First-principles data

Formula  Space group  System  lab value  Theory  Remark  Result
FeCsSb  P4/nmm, tetragonal  -  -  PBEsol+DMFT  -  γ 22.434 mJ/(mol K²)
SnCrS₂  Cm, monoclinic  -  -  r²SCAN+rVV10  -  energy above the hull (EAH) 59 meV per atom; atomization energy per atom 4.07 eV atom⁻¹; N(E_F) 0.26 per eV per atom; γ_band 2.48 mJ/(mol K²); volumetric mass density 4.84 g/cc; ΔE_f with SOC -0.730 eV atom⁻¹
CoLa₃  Cmcm, orthorhombic  -  -  r2SCAN  -  energy above the hull (EAH) 78 meV per atom; atomization energy per atom 4.10 eV atom⁻¹; N(E_F) 1.22 per eV per atom; γ_band 11.52 mJ/(mol K²); volumetric mass density 6.45 g/cc
Ag₂MgSrGe  Imm2, orthorhombic  -  -  r2SCAN  -  energy above the hull (EAH) 78 meV per atom; atomization energy per atom 2.94 eV atom⁻¹; N(E_F) 0.43 per eV per atom; γ_band 5.10 mJ/(mol K²); volumetric mass density 5.75 g/cc
D019 Mg₃Y  -  -  -  PBEsol  -  lowest optical phonon frequency at Γ (imaginary shown as negative) 65.93 cm-1; α_V/3 (300 K) 16.88 ppm/°C; CTE perpendicular to c at 300 K 15.76 ppm/°C; c-axis coefficient of thermal expansion (CTE) at 300 K 19.14 ppm/°C; macroscopic Grüneisen parameter at 300 K 1.315; C_p at 300 K 98.36 J/(mol K)
YPdRuO5  P21/c  -  -  PET-OMat, harmonic, at constant volume, on a structure that the potential relaxed and DFT didn't  -  constant-volume heat capacity C_V at 298 K (MLIP, harmonic approximation) 160.0 J/(mol K)
CoCaC  P4/nmm, tetragonal  -  -  PBEsol+DMFT  -  γ 3.888 mJ/(mol K²)
Ti3V2MoB12  P6/mmm  -  -  a learned potential, quasi-harmonic to first order, at constant pressure, without any electrons' part, on a structure that the potential relaxed and DFT didn't  -  heat capacity at constant pressure at 300 K by a learned potential 274 J/(mol K)
(1 1 0)-oriented Fe₂VNb surface  P4/mmm, tetragonal  film 5.9 angstroms in thickness  -  PBEsol+DMFT  -  γ 27.256 mJ/(mol K²)
barium carbonate (BaCO3)  R3m, rhombohedral  -  BaCO3 (Pnma): standard entropy 112.1 J/(mol K) (298.15 K, evaluated compilation)  r2SCAN  -  vib. entropy (50 K) 12.0 J/(mol K); vib. entropy (100 K) 38.5 J/(mol K); vib. entropy (200 K) 81.5 J/(mol K); vib. entropy (298 K) 112.0 J/(mol K); vib. entropy (600 K) 177.5 J/(mol K); vib. entropy (1000 K) 234.5 J/(mol K)
NiCu₅Pt₂  I4/mmm, tetragonal  -  -  PBEsol+DMFT  -  γ 14.808 mJ/(mol K²)
Pu₂DyCs₂S₆  C2/m, monoclinic  -  -  r²SCAN+rVV10  4f levels left out  energy above the hull (EAH) 3 meV per atom; N(E_F) 0.56 per eV per atom; γ_band 14.5 mJ/(mol K²); volumetric mass density 5.32 g/cc; M_tot (excl. 4f) 9 μB per formula unit
Zn₈AgY₃  R3m, rhombohedral  -  -  r2SCAN  -  energy above the hull (EAH) 74 meV per atom; atomization energy per atom 2.57 eV atom⁻¹; N(E_F) 0.44 per eV per atom; γ_band 12.4 mJ/(mol K²); volumetric mass density 6.91 g/cc
Ag2Co6CuIrAl6  I4mm  -  -  PBEsol+DMFT  -  γ 244.8 mJ/(mol K²)
AgLaGeTe₃  P2₁/m, monoclinic  -  -  r²SCAN+rVV10  -  vib. entropy (50 K) 52.2 J/(mol K); vib. entropy (100 K) 127.8 J/(mol K); vib. entropy (200 K) 222.6 J/(mol K); vib. entropy (298 K) 280.2 J/(mol K); vib. entropy (600 K) 384.0 J/(mol K); vib. entropy (1000 K) 460.2 J/(mol K)
La4Ru2Ag  P1  -  -  r2SCAN  -  energy above the hull (EAH) 61 meV per atom; atomization energy per atom 4.70 eV atom⁻¹; N(E_F) 0.75 per eV per atom; γ_band 12.46 mJ/(mol K²); volumetric mass density 7.31 g/cc
B2 barium selenide (BaSe)  -  -  -  r²SCAN+rVV10, harmonic, at constant volume  -  r²SCAN-calculated harmonic lattice heat capacity C_v at 298 K 49.0 J/(mol K)
magnesium boron nitride (Mg3BN3)  P4/mmm, tetragonal  at p = 10 GPa  -  r2SCAN  -  lowest optical phonon frequency at Γ (imaginary shown as negative) 149.8 cm-1; α_V/3 (300 K) 7.644 ppm/°C; CTE perpendicular to c at 300 K 8.533 ppm/°C; c-axis coefficient of thermal expansion (CTE) at 300 K 5.867 ppm/°C; macroscopic Grüneisen parameter at 300 K 1.359; C_p at 300 K 117.46 J/(mol K)
CoHfB₄  Pbam, orthorhombic  -  -  r2SCAN  -  energy above the hull (EAH) 20 meV per atom; atomization energy per atom 6.59 eV atom⁻¹; N(E_F) 0.30 per eV per atom; γ_band 4.26 mJ/(mol K²); volumetric mass density 9.08 g/cc; ΔE_f with SOC -0.609 eV atom⁻¹
Ga₂NiLa₈  C2/m, monoclinic  -  -  r2SCAN  -  energy above the hull (EAH) 24 meV per atom; atomization energy per atom 4.11 eV atom⁻¹; N(E_F) 0.81 per eV per atom; γ_band 20.9 mJ/(mol K²); volumetric mass density 6.65 g/cc
In₃Ti  I4/mmm, tetragonal  -  -  PBEsol+DMFT  -  γ 5.652 mJ/(mol K²)
Ti₂HfSe₆  C2/m, monoclinic  biaxially strained by -0.8% in the (001) plane  -  PBEsol+DMFT  -  γ 0.774 mJ/(mol K²)
CdMgAs₄  F222, orthorhombic  -  -  PBEsol  -  α_V/3 (300 K) 6.644 ppm/°C; macroscopic Grüneisen parameter at 300 K 0.514; C_p at 300 K 141.72 J/(mol K); S(298.15 K) 221.04 J/(mol K)
Ga₂Ta₅Si  I4/mcm, tetragonal  -  -  r2SCAN  -  energy above the hull (EAH) 33 meV per atom; atomization energy per atom 6.70 eV atom⁻¹; N(E_F) 0.40 per eV per atom; γ_band 7.60 mJ/(mol K²); volumetric mass density 13.62 g/cc; ΔE_f with SOC -0.449 eV atom⁻¹